Calculated properties

* orthorhombic ThGeTe4 in Cmc21, orthorhombic: r²SCAN+D4 atomic volume 34.2 Å3/atom
* cubic Cs in Fm-3m, cubic, no spin: r²SCAN+rVV10 E_f 0.00 eV/atom
* beta-SiC, +1.5% uniaxial strain along [111]: GFN1-xTB (tight binding) calculated lowest direct band-gap energy E_dir 3.756 eV [experimental value: unstrained SiC (3C, F-43m): smallest direct gap = 6.0 eV (298 K)]
* rhombohedral NaInO2 in R-3m, rhombohedral, +0.5% uniaxial strain along [0001]: mBJ calculated band gap 4.26 eV [experimental value: unstrained NaInO2 (R-3m): band gap = 3.9 eV (powder)]
* rhombohedral K2LiAl3F12 in R-3m, rhombohedral: r2SCAN mass per unit volume 2.80 g/cm^3, energy above the convex hull of competing phases 22 meV/atom, energy of cohesion 5.01 eV/atom
* monoclinic Mn2O3 in C2/c, monoclinic: r2SCAN maximum local magnetic moment 3.17 μB, μ0M 0.00 T [experimental value: Mn2O3 (Pbca): ordered moment = 4.2 μB (for Mn, 2 K, neutron powder diffraction)]
* monoclinic MnSnAs2O8 in C2/m, monoclinic: PBE magnetic moment per atom 0.42 Bohr magnetons per atom
* tetragonal TaMo in P4/nmm, tetragonal: PBEsol elastic-constant Debye temperature TD 354.2 K
* cubic HfZr3Ni4Sn4 in P-43m, cubic: PET-OMAD-S (machine-learned potential) vt (polycrystal) 2.845 km s⁻¹, elastic-constant Debye temperature TD 355.9 K
* BeCdSSe in P3m1: PET-OMat-S (machine-learned potential) lowest q = 0 optical phonon frequency ν_opt (minus sign if imaginary) 78.14 1/cm
* orthorhombic NiSi2P3 in Imm2, orthorhombic: a learned potential, quasi-harmonic to first order, on a structure that the potential relaxed and DFT didn't direction-averaged linear CTE at 300 K (MLIP) 2.8 10⁻⁶/K, MLIP-predicted mean CLTE, 300 K to 1000 K 3.9 10⁻⁶/K, average Grüneisen parameter at 300 K from a machine-learning potential 0.49, MLIP-predicted isochoric thermal pressure coefficient at 300 K 0.96 MPa/K, a-axis CTE at 300 K (MLIP) 2.2 10⁻⁶/K, MLIP-predicted axial thermal expansion coefficient αb at 300 K 1.8 10⁻⁶/K
* hexagonal YNi2Be3 in P6/mmm, hexagonal: phonons alone in PBEsol, at 300 K electronic mean free path ℓ at T = 300 K 7.1 nm
* tetragonal Tl2CuMnFeS4 in P4222, tetragonal: r²SCAN+rVV10 atomic volume 21.3 Å3/atom
* half-Heusler CePtBi: r2SCAN E_f -1.12 eV/atom
* monoclinic Li3GdCl6 in C2/m, monoclinic: r²SCAN+rVV10 E_f -2.31 eV/atom
* trigonal ScAlSe3 in P3m1, trigonal: LDA C13 17.58 GPa, C33 54.82 GPa, C44 11.61 GPa, ν (Hill average) 0.284
* MgO: GW (G₀W₀@PBE) calculated band gap 7.15 eV [experimental value: band gap = 7.67 eV (ground-state structure, not zinc-blende; at Γ)]
* hexagonal WMoSe2Te2 in P-6m2, hexagonal: rev-vdW-DF2 (remark: doubtful) harmonic mean of the directional hole effective masses 0.864 mₑ
* cubic Ga4PAs3 in P-43m, cubic: HSE06 calculated band gap 1.71 eV [experimental value: Ga4PAs3 (alloy, F-43m): band gap = 1.72 eV (film, photoluminescence)]
* marcasite-type FeP2 in Pnnm, orthorhombic: PBEsol isotropic shear modulus μ (Hill approximation) 165.9 GPa, Young's modulus E in the Hill approximation 390.4 GPa, ν (Hill average) 0.177, speed of sound (longitudinal, polycrystalline) 8.927 km s⁻¹, vt (polycrystal) 5.594 km s⁻¹
* tetragonal PbSi2N4 in I-42d, tetragonal, Sb_Pb, 1 in 4: RPBE (remark: doubtful) total spin magnetic moment of the cell 0.421 μB, largest local spin magnetic moment μ_spin 0.070 μB
* rhombohedral NaTaN2 in R-3m, rhombohedral: r2SCAN E_f -1.12 eV/atom
* monoclinic CuAs2Cl in P21/m, monoclinic: r2SCAN calculated band gap 0.68 eV
* hexagonal MoSb in P-6m2, hexagonal: WC E_f 0.23 eV/atom